DFT results

[HSE06] WP2 [C2/m], +3% uniaxial strain along [100]: atomic volume = 14.7 Å3/atom [measured: unstrained WP2 (C2/m): volume = 14.60 Å³/atom (diffraction)]
[HSE06] Ni2O7Y2 [Fd-3m]: atomic volume = 10.6 Å3/atom